Calculations on the (10-10) surface of YScO3 (P63/mmc) (ending in ScO2 over Y2O2) with r2SCAN meta-GGA yield a calculated E_g(surface) of 3.29 eV. Calculations on CsAcSeTe (R3m) with r2SCAN meta-GGA yield a calculated direct gap E_g,dir of 2.634 eV. Calculations on Rb3CuO2 (P2_1/c) with r2SCAN meta-GGA yield a F_vib including zero-point energy at 50 K of 31 meV per atom, a F_vib including zero-point energy at 100 K of 24 meV per atom, a F_vib including zero-point energy at 200 K of -1 meV per atom, a F_vib including zero-point energy at 298 K of -36 meV per atom, a F_vib including zero-point energy at 600 K of -188 meV per atom and a F_vib including zero-point energy at 1000 K of -447 meV per atom. Calculations on Tl2CeInCl6 (P2_1/c) with r2SCAN+U yield an In 5s orbital occupancy per atom of 1.9, an occupied In 5s band center relative to the valence band maximum of -2.45 eV, an In 5p orbital occupancy per atom of 0.7, a Cl 3p orbital occupancy per atom of 5.4 and an occupied Cl 3p band center relative to the valence band maximum of -3.02 eV. Calculations on BeCr2O4 (Pnma) with r2SCAN+rVV10 yield a V/N of 9 Å^3/atom. Calculations on Y3Ru2Ni (P4/mmm) (+2% (110) biaxial strain, out-of-plane dimension fixed) with DFT (PBEsol) yield a frequency of the lowest Γ-point optical mode (negative values denote imaginary frequencies) of 61.19 1/cm. Calculations on a CsInBiSb3(001) slab (Pnma) with r2SCAN+rVV10 (remark: may be polar) yield a γ_surf of 0.5 J/m2. With DFT (PBEsol), we obtain for Sc4Ag4Al3Ga (Imm2) a calculated band gap of 0.0 eV. With r2SCAN with HSE06 band edges, we obtain for V on Ga's site in BaSr2GaO4F (I4/mcm) (remark: further charges may be stable) an emission FWHM at 300 K for electron capture in charge state +2 of 0.77 eV. Calculations on La2Ag7Al3 (P2/m) with r2SCAN meta-GGA (remark: metallic, and in good metals electrons carry most of the heat) yield a Pugh ratio (K/G) of 2.30, a P-wave velocity V_P of 4.30 km s⁻¹, a transverse acoustic velocity of 2.26 km s⁻¹, an average sound speed v_avg of 2.53 km s⁻¹, a Debye temperature θ_D of 275 K and a minimum lattice contribution to the thermal conductivity of 0.66 W m-1 K-1. With r2SCAN meta-GGA, we obtain for Co6NiPd (C2/m) an avg. Bader charge (Co) of 0.14 e, an avg. Bader charge (Ni) of -0.22 e and an avg. Bader charge (Pd) of -0.60 e. Calculations on the 119Sn Mössbauer spectrum of SnP4O12 (Pbcn) with r2SCAN meta-GGA yield a Sn Mössbauer isomer shift with respect to CaSnO3 or SnO2 of -0.29 mm/s, a tin quadrupole splitting Δ of 0.53 mm/s, a principal component of the electric field gradient at the tin site of -5.81 ×10²¹ V/m² and a Sn quadrupolar asymmetry parameter η_Q of 0.83. With r2SCAN meta-GGA, we obtain for RaYbCuS3 (Cmcm) a total magnetic moment per atom of 0.0 μ_B/atom. With AMSET without the carriers' screening of phonons (r2SCAN's bands fitted to HSE06's, with spin-orbit coupling), we obtain for Cu2ZnGeTeS3 (Cm) a μ_h (AMSET, 600 K) of 27 cm² V⁻¹ s⁻¹, a maximum p-type power factor at 600 K from AMSET of 22.5 μW/(cm K²), a thermoelectric power from AMSET for 10¹⁹ holes/cm³ at 600 K of 450 uV/K, a maximum p-type thermoelectric figure of merit at 600 K (assumed κ_L) of 0.83, an AMSET hole mobility along the second-best axis at 600 K of 16 cm² V⁻¹ s⁻¹ and a polar optical phonon scattering rate of holes in the pure crystal at 600 K of 80.6 per ps. Calculations on ZnTe (F-43m) with HSE06+D3 yield a V/N of 28 Å^3/atom. As measured, ZnTe (F-43m) has a volume of 28.08 Å³/atom (diffraction). With DFT (PBEsol), we obtain for MnTe (F-43m) (on the lattice of MgTe) a maximum local spin moment of 4.258 μB. As measured, unstrained MnTe (NiAs type, P63/mmc) has an ordered moment of 5 μB (for Mn).